First-principles data

Au₄CdK₂S₄ [Ibam]; r2SCAN; electric field gradient Vzz at S 6.71 ×10²¹ V/m²; S-site field-gradient asymmetry parameter 0.69; magnitude of the S quadrupole coupling constant 11.3 MHz; max. NQR freq. (S) 6.07 MHz
FrSiH₃ [Pnma]; r2SCAN; atomic volume 22.3 Å³ per atom
GaScO₃ on a 4H-SiC substrate; r2SCAN (remark: a learned potential made the glass); density of the insulating layer 4.23 g cm⁻³; relative permittivity of the insulating film at optical frequencies 3.67
PtFe₂W [P4/mmm]; r2SCAN; average Bader volume per W atom 14.5 Å^3; average Bader volume per Fe atom 10.5 Å^3; average Bader volume per Pt atom 18.2 Å^3
CuP₂BiSe₆ [R3̄]; r2SCAN+D3(BJ); atomic volume 25.1 Å³ per atom; vs experimental value: CuP2BiSe6 (P-31c): volume = 24.57 Å³/atom (293 K, diffraction)
hafnium titanate [I4₁md]; r2SCAN; bulk/shear modulus ratio 2.10; longitudinal speed of sound 7.29 km/s; shear wave velocity 3.93 km/s; average sound speed v_avg 4.39 km/s; Debye temperature 579 K; theoretical minimum κL 1.7 W m-1 K-1
CsPaUO6 [Imma]; r2SCAN; ΔE_hull 7 meV atom⁻¹; energy of cohesion 6.63 eV per atom; volumetric mass density 6.45 g cm⁻³; DFT+SOC formation energy -3.387 eV per atom
PdCoP [P4/nmm], conduction-band electrons; r2SCAN+SOC (remark: The undoped crystal's own electrons and holes change the coefficient by 10 μV/K or more up to 10²¹ per cm³ at 300 K, up to 10²¹ at 600 K and up to 10²¹ at 900 K, and the second set's often at heavier doping and lower temperature too. Those values hang on the overlap, and on giving electrons and holes the same relaxation time. r2SCAN can close a real gap. HSE06 gives these bands no gap); 900 K Seebeck coefficient when doped to 1e+18 carriers per cubic centimeter -32 μV/K; 900 K Seebeck coefficient when doped to 1e+19 carriers per cubic centimeter -32 μV/K; 900 K Seebeck coefficient when doped to 1e+20 carriers per cubic centimeter -34 μV/K; 900 K Seebeck coefficient when doped to 1e+21 carriers per cubic centimeter -46 μV/K
CdPd₂ [R3̄m]; rev-vdW-DF2; atomic volume 16.3 Å³ per atom
Ti₃Te₇ [C2/m]; r2SCAN+rVV10; volumetric mass density 6.09 g cm⁻³; E_compound − E_competing phases 24 meV atom⁻¹; energy of cohesion 3.95 eV per atom; DOS(EF) 0.35 per eV per atom
GaK [Pnma]; r2SCAN; stiffness matrix element C11 27.2 GPa; stiffness matrix element C12 -0.7 GPa; stiffness matrix element C13 11.2 GPa; stiffness matrix element C22 80.3 GPa; stiffness matrix element C23 1.4 GPa; stiffness matrix element C33 26.7 GPa
Fe₂LuSi₂ [I4/mmm]; r2SCAN; site-projected magnetic moment of Fe 2.55 Bohr magnetons; site-projected magnetic moment of Si -0.05 Bohr magnetons
MgCaBaP₂ [Cmc2₁]; HSE06; computed bandgap energy 1.38 eV
GaB2NAs2 [P3m1], at 6 GPa; r2SCAN; softest optical mode frequency at q = 0 (negative if unstable) 110.4 cm-1
Zn₄Sc₅Y [P4/mmm]; r2SCAN; shear modulus 43.2 GPa; E 107 GPa; Poisson ratio (ν) 0.24; volumetric mass density 4.63 g cm⁻³; bulk modulus (K) 68.8 GPa; universal anisotropy 0.65
Mo3N2H [P63/mmc]; r2SCAN; ΔHf -0.40 eV per atom